Simulation summary

* hexagonal BN (0001) grown on tetragonal InGaAs2 (100) [zincblende (110)]: r2SCAN+rVV10 work of separation 0.268 J/m², shortest distance across 3.38 Å, interface dipole -0.314 eV
* HfVRhAl intermetallic (F-43m, no. 216): DFT-r2SCAN electrons per atom (filled shells, Al 3p) 2.5, band centre from the valence band top (filled shells, Al 3p) -3.10 eV
* cubic LaH2 (110) grown on cubic YNi2 (110): r2SCAN+rVV10 work of separation 2.13 J/m², shortest distance across 1.56 Å, contact potential -2.23 eV
* gallium sulfide (GaS) (R-3m, no. 166): r2SCAN+rVV10 bulk modulus 36 GPa [experiment: GaS (P63/mmc): bulk modulus 37 GPa]
* calcium scandium tungsten oxide (Ca2ScWO6) (C2/m, no. 12): r2SCAN+U field gradient Vzz (Ca) -1.99 ×10²¹ V/m², field gradient's asymmetry (Ca) 0.32, quadrupole coupling size (Ca) 1.96 MHz, highest NQR line (Ca) 0.416 MHz, field gradient Vzz (Sc) 2.90 ×10²¹ V/m², field gradient's asymmetry (Sc) 0.42
* Rb2Ni2ZrSe4 (P-1): DFT-HSE06 computed least direct gap 0.50 eV
* titanium copper silicide (TiCuSi) (Pnma, no. 62): DFT-r2SCAN quadrupole coupling size (Cu) 5.50 MHz, highest NQR line (Cu) 3.14 MHz, field gradient Vzz (Si) 2.48 ×10²¹ V/m², field gradient's asymmetry (Si) 0.10
* Ag3Te2Se (Immm): DFT-r2SCAN electrons per atom (filled shells, Ag 4d) 9.8, band centre from the Fermi level (filled shells, Ag 4d) -4.39 eV, electrons per atom (filled shells, Te 5s) 1.9, band centre from the Fermi level (filled shells, Te 5s) -11.41 eV, electrons per atom (filled shells, Te 5p) 4.5, band centre from the Fermi level (filled shells, Te 5p) -2.85 eV
* In2Al2NAs3 (Cmmm, no. 65): DFT-PBEsol formation energy 0.10 eV/atom
* ThGeO4 (I41/amd): DFT-HSE06 volume 14.3 Å³/atom [experiment: volume 14.24 Å³/atom (diffraction)]
* ordered Ta0.5Nb0.5 (Cmmm, no. 65): Ziman's formula (on r2SCAN's electron-phonon coupling, with PBEsol's spin-orbit correction) rise of the phonon-limited resistivity with temperature at 300 K in r2SCAN, with any correction for spin-orbit coupling 0.352 % per K
* Ta6VFe5 intermetallic (Cmmm, no. 65): DFT-r2SCAN field gradient Vzz (V) -0.48 ×10²¹ V/m², field gradient's asymmetry (V) 0.84, quadrupole coupling size (V) 0.607 MHz, highest NQR line (V) 0.120 MHz